At the PET-MAD-S 1.6 (machine-learned potential) level, Cd substituting for Pd in PdAu (P4/nmm) (1 in 16) shows a substitution energy of -1.18 eV.

At the PBEsol level, AuMg2Sr2 (Immm) shows a magnetic moment of 0.00 Bohr magnetons per atom.

At the PBEsol level, AuCu I shows a theoretical density of 15.23 g/cc, a nearest-neighbor distance averaged over all atoms of 2.667 Å, a lattice parameter a of 2.853 Å, a unit cell dimension c of 3.488 Å and an average nearest-neighbor distance at the 12-coordinate Au site of 2.729 Å. When it is measured, a = 2.8, c = 3.67 Å (diffraction). When AuCu (tetra-auricupride, P4/mmm) is measured, the density is 15.03 g/cm³.

According to r2SCAN+rVV10, a free-standing 2D crystal of FeSe4Ta (Cm) (4 layers) (remark: doubtful) has a cleavage energy E_cl of 0.36 J/m².

At the r2SCAN+U level, Ba8Co6Nb2O23 (P-3m1) shows a theoretical density of 6.32 g/cc and an energy above the lowest-energy combination of other phases of 11 meV per atom.

At the PBEsol level, BIn3P4 (P-43m) shows an optical birefringence (extraordinary minus ordinary) of 0.000.

At the r²SCAN level, K2O7Sn2Zr2 (P-3) shows a volume of 20.6 Å3/atom.

According to PET-OMat-S (machine-learned potential), N4WZr3 (Pm-3m) has a minimum optical phonon frequency ω_min at the Γ point (imaginary modes negative) of -147.7 cm^-1.

According to r²SCAN, Cl6OSW (C2) has a calculated smallest direct gap of 0.67 eV.

At the LDA level, NbPdZn2 (Fm-3m) shows a theoretical density of 9.67 g/cc and a D(E_F) of 1.07 per eV per atom.

At the PBEsol+DMFT at 600 K with a fixed double counting level, Cr2Ga4Lu (I4/mmm) (double counting: fixed, kelvin: 600) shows a magnetic-ion contribution to the states at the poorer edge of the DMFT gap (0 if there is no gap or a wide band sets it) of 0.0 %.

At the r2SCAN with the coupling to phonons level, RuZn3 (P63/mmc) shows a r2SCAN Sommerfeld coefficient of 5.39 mJ/(mol K²).

According to MACE-MPA-0 (machine-learned potential), AsGaNSb (Pmm2) (remark: doubtful: it relaxed to a cell whose proportions differ from the given one's by over 8%) has a formation energy of 0.19 eV/atom.

According to r2SCAN+U, LiMo2F7 (C2/m) has a theoretical density of 4.13 g/cc and an energy above the lowest-energy combination of other phases of 67 meV per atom.

At the r²SCAN level, I3PbTl (Cmcm) (remark: doubtful) shows a hole effective mass (harmonic mean over directions) of 0.758 m_0.

According to r²SCAN, HgK4P2 (R-3m) has an optical dielectric constant calculated with r2SCAN of 4.45.